DFT results

Calculations on AlTi4N3 in P63/mmc, hexagonal with r2SCAN yield a formation energy of -1.64 eV/atom. Calculations on VSb (vanadium monoantimonide) in Pnma, orthorhombic with PBEsol yield a formation energy of -0.11 eV/atom. Calculations on ScBiPo3 in C2/m, monoclinic with r2SCAN yield a formation energy of -0.61 eV/atom. Calculations on ordered BaZr0.5Ti0.5S3 in P21, monoclinic (spin-unpolarized) with r²SCAN+rVV10 yield a formation energy of -2.05 eV/atom. With MACE-MPA-0 (machine-learned potential), we obtain for γ-titanium monoaluminide in P4/mmm, tetragonal a formation energy of -0.42 eV/atom. In the lab, it shows a formation enthalpy of -72.7 kJ/mol. Calculations on LaAcSeS2 in Pnma, orthorhombic with r²SCAN+D4 yield a formation energy of -2.51 eV/atom. Calculations on CrAt3 in P63/mcm, hexagonal with r²SCAN+rVV10 yield a formation energy of -0.38 eV/atom. With PBE, we obtain for Ti4Mo3Zn in P4mm a formation energy of -0.13 eV/atom.